First-principles data

Y3Mg3PtGa2 (space group P-62m)
functional: DFT (r2SCAN)
resistivity times mean free path along worst axis: 34.2 ×10⁻¹⁶ Ω m²

La2CoO5 (space group P1)
functional: hybrid DFT (HSE06)
calculated least direct gap: 1.71 eV

Sc2Zn3Ga (space group Pmm2)
functional: DFT (r2SCAN)
calculated band gap: 0.00 eV

Ag2FeBr4 (space group I-42m)
functional: r²SCAN+U+rVV10
electron mass (in the ab plane): 0.60 m_e
electron mass (along c): 0.47 m_e

Bi2OSe2 (space group P4/nmm)
functional: r²SCAN+rVV10
exfoliation energy: 33.8 meV/Å²
exfoliation energy: 55 meV/atom
layer ionisation energy: 5.24 eV

half-Heusler MnNiSb
functional: DFT (r2SCAN)
density: 7.65 g/cm³
energy above competing phases: -120 meV/atom
cohesive energy: 3.86 eV/atom
states at Fermi level: 0.29 per eV per atom
measured: density = 7530 kg/m³ (C1_b half-Heusler)

Hf2PdGe2 (space group C2/m)
functional: DFT (r2SCAN)
interband ε2 (3 eV): 14
interband ε2 (5 eV): 11

Pt (001) bonded to ZrO2 (−111) (baddeleyite structure)
functional: r²SCAN+rVV10
spacing: 1.57 Å

In2BP3O12 (space group P63/m)
functional: DFT (r2SCAN)
rms displacement along one axis at 0 K (In): 0.035 Å
rms displacement along one axis at 0 K (B): 0.052 Å
rms displacement along one axis at 0 K (P): 0.040 Å
rms displacement along one axis at 0 K (O): 0.060 Å

NaAg5F8 (space group C2)
functional: DFT (r2SCAN)
distance to the next valence band of its spin: 0.12 eV

MnFe3Co3Pt (space group Pmm2), +1.6% biaxial strain in the (010) plane
functional: PBEsol+DMFT
largest lasting moment of a d shell in the paramagnet: 3.368 μB
largest instantaneous moment of a d shell: 3.578 μB

chalcopyrite AgAlSe2 (space group I-42d), at 0.5 GPa
functional: hybrid DFT (HSE06)
calculated band gap: 2.34 eV
measured: AgAlSe2 (chalcopyrite, I-42d) at ambient pressure: band gap = 2.55 eV

HfZrAl (space group P63/mmc)
functional: hybrid DFT (HSE06)
volume: 20.2 Å³ per atom

α-Sr2VO4 (space group I4/mmm)
functional: r²SCAN+U
remark: without LO-TO splitting
highest zone-center phonon: 594 cm⁻¹
measured: highest zone-centre phonon = 612 cm⁻¹ (tetragonal K2NiF4-type, ceramic, 13 K, infrared reflectivity)

MnZn15 (space group P-6m2)
functional: DFT (r2SCAN)
density: 7.65 g/cm³

SrCuPuS3 (space group Cmcm)
functional: DFT (r2SCAN)
nearest neighbours (Cu–S): 2.32 Å
nearest neighbours (Pu–S): 2.79 Å
nearest neighbours (Sr–S): 3.00 Å

Nb (110)/MgI2 (0001)
functional: r²SCAN+rVV10
shortest distance across: 3.09 Å
interface dipole: 1.58 eV

Hf3Ir2PdAl3 (space group P-62m)
functional: DFT (r2SCAN)
permittivity at 633 nm (ε1): 5.0
permittivity at 633 nm (ε2): 25

InGa3S5 (space group C2)
functional: r²SCAN+rVV10
volume: 22.8 Å³ per atom

Ni5InSi (space group P4/mmm)
functional: DFT (r2SCAN)
states at the Fermi level per eV per atom of its element (Ni 3d): 0.80
states at the Fermi level per eV per atom of its element (In 5s): 0.096
states at the Fermi level per eV per atom of its element (In 5p): 0.13
states at the Fermi level per eV per atom of its element (Si 3p): 0.31

Pd3Cd (space group I4/mmm)
functional: DFT (r2SCAN)
electrons per atom (filled shells, Pd 4d): 9.5
band centre from the Fermi level (filled shells, Pd 4d): -2.34 eV
electrons per atom (filled shells, Cd 4d): 10
band centre from the Fermi level (filled shells, Cd 4d): -8.69 eV

Ca2ZrS4 (space group Pbam)
functional: DFT (r2SCAN)
rms displacement at 298 K (Ca, a): 0.098 Å
rms displacement at 298 K (Ca, b): 0.141 Å
rms displacement at 298 K (Ca, c): 0.087 Å
rms displacement at 298 K (Zr, a): 0.117 Å
rms displacement at 298 K (Zr, b): 0.090 Å
rms displacement at 298 K (Zr, c): 0.106 Å

adolfpateraite (KUO2(SO4)(OH)·H2O)
functional: DFT (r2SCAN)
electron density of states mass: 35 m_e
effective density of conduction states at 300 K: 5.2e+21 per cm³
distance to the next conduction band: 0.00 eV
hole mass: 15 m_e
hole density of states mass: 10 m_e
effective density of valence states at 300 K: 8.2e+20 per cm³

Ca2AlF8 (space group C2/m)
functional: DFT (r2SCAN)
gap slope with pressure: -40.2 meV/GPa
calculated gap slope with log volume: 2.75 eV
calculated least direct gap slope with log volume: 2.75 eV
log moment slope with log volume: 0.02
hydrostatic bulk modulus: 68.3 GPa

Ba2MgBi2 (space group Cmc21)
functional: r²SCAN + spin-orbit coupling
remark: The undoped crystal's own electrons and holes change the coefficient by 10 μV/K or more up to 10¹⁸ per cm³ at 600 K and up to 10¹⁹ at 900 K, and the second set's often at heavier doping and lower temperature too. Those values hang on the gap, and on giving electrons and holes the same relaxation time. r2SCAN usually makes a gap too narrow. HSE06 gives these bands a gap of 0.47 eV
undoped conductivity over relaxation time (c, 300 K): 7.4e-05 ×10¹⁸ per Ω m s
undoped conductivity over relaxation time (c, 600 K): 0.025 ×10¹⁸ per Ω m s
undoped conductivity over relaxation time (c, 900 K): 0.23 ×10¹⁸ per Ω m s

Y2Te3S2 (space group Cmcm)
functional: DFT (r2SCAN)
magnetic moment: 0.00 μB per atom

Mg (0001) bonded to SiC (11−20) (4H structure)
functional: r²SCAN+rVV10
remark: this method failed its lab check
work of separation: 2.14 J/m²
work of adhesion (at most twice the metal's surface energy): 1.33 J/m²
contact angle: 0 degrees

Fe2PtAlC (space group P4/mmm)
functional: DFT (r2SCAN)
remark: doubtful
volume: 12.1 Å³ per atom

gray antimony (Sb), +0.5% biaxial strain in the (11-20) plane
functional: DFT (r2SCAN)
volume: 31.8 Å³ per atom
measured: unstrained Sb (R-3m): volume = 29.99 Å³/atom (78 K, diffraction)

TiTeSe4 (space group C2/m)
functional: r²SCAN+rVV10
mean Bader basin volume (Ti): 9.9 Å³
mean Bader basin volume (Te): 21.0 Å³
mean Bader basin volume (Se): 30.7 Å³

YPt6B2 (space group P6/mmm)
functional: DFT (r2SCAN)
unscreened plasma energy of free electrons: 5.44 eV
least unscreened plasma energy over polarisations: 5.27 eV
sunlight absorbed by an opaque piece: 40 %
daylight through a 10 nm film: 21 %
width of hyperbolic range: 0.00 eV
mean interband ε2 from 800 to 2500 nm: 22

Y7Ru2Te2 (space group Imm2), (010) face, terminated by a half-occupied layer of YTe2 over Y
functional: DFT (r2SCAN)
surface energy: 0.71 J/m²